Computed values

CsRbTlBr3 in P21/m by hybrid DFT (HSE06) → calculated band gap 4.08 eV
pyrite-type RuS2, 3 GPa by PET-OMAD-S (machine-learned potential) → volume 14.2 Å³/atom; vs experimental value: RuS2 (Pa-3) at ambient pressure: volume 14.72 Å³/atom (diffraction)
Ba2ZnHfS5 in Cmc21 by r²SCAN+rVV10 shifted to the HSE06 gap → calculated onset above band gap 0.49 eV, onset of direct absorption at 10 per μm 3.72 eV, direct absorption at 589 nm 0.31 per μm, efficiency of an ideal solar cell 0.5 μm thick by direct absorption 10.8 %
pilsenite (Bi4Te3) in R-3m by r²SCAN+D4 → density 8.27 g/cm³, energy above competing phases -6 meV/atom, states at Fermi level 0.02 per eV per atom; vs experimental value: density 8.45 g/cm³ (pilsenite)
rhombohedral ZrTe2 in R-3m, under biaxial strain of -1% in the (0001) plane by HSE06+D3(BJ) → lowest optical phonon at the zone centre (negative if imaginary) 104.6 cm⁻¹
tetragonal Cs3Tl2I3Br2 in I4/mmm by r²SCAN+rVV10 → hole mass (in the ab plane) 3.1 m_e, hole mass (along c) 2.6 m_e
GeVF5 in C2/c by r²SCAN+U (remark: the magnetic order is undecided) → net moment 0.29 μB/atom
monoclinic AgPS3 in C2/m by r²SCAN + SOC → undoped conductivity over relaxation time (best conducting, 900 K) 0.0011 ×10¹⁸ per Ω m s, undoped conductivity over relaxation time (second, 900 K) 0.00064 ×10¹⁸ per Ω m s, undoped conductivity over relaxation time (third, 900 K) 0.00061 ×10¹⁸ per Ω m s
monoclinic Rb2MgUTe4 in P2/m by r²SCAN+rVV10 → site moments (U) 2.22 μB
I4/mmm TiAl3(001) on Pnma TiSi(110) by r²SCAN+rVV10 → work of separation 2.86 J/m², shortest distance across 2.40 Å, contact potential 0.35 eV
rhombohedral Sb2Te3 in R-3m by HSE06 + SOC → undoped conductivity over relaxation time (600 K) 1.1 ×10¹⁸ per Ω m s, undoped conductivity over relaxation time (900 K) 3.1 ×10¹⁸ per Ω m s
Bi2Te3 on Sb2Te3 by HSE06 with r²SCAN's spin-orbit shift → calculated lower sheet's gap 0.718 eV
Ba2HoNbO6 in Fm-3m by DFT (r2SCAN) → field gradient Vzz (Ba) 0.00 ×10²¹ V/m², field gradient Vzz (Ho) 0.00 ×10²¹ V/m², field gradient Vzz (Nb) 0.00 ×10²¹ V/m², field gradient Vzz (O) -1.16 ×10²¹ V/m², field gradient's asymmetry (O) 0.00, quadrupole coupling size (O) 0.721 MHz
alunite (KAl3(SO4)2(OH)6) by BEEF-vdW → calculated least direct gap 6.11 eV
cubic TiPdAuZn in F-43m by DFT (r2SCAN) (remark: metallic, and in good metals electrons carry most of the heat) → bulk over shear modulus 5.75, longitudinal sound speed 4.20 km/s, transverse sound speed 1.58 km/s, mean sound speed 1.79 km/s, Debye temperature 214 K, minimum lattice thermal conductivity 0.66 W/(m K)
AgCu3S2 in Ibam by DFT (r2SCAN) → elastic constant (C44) 12.8 GPa, elastic constant (C55) 4.8 GPa, elastic constant (C66) 4.0 GPa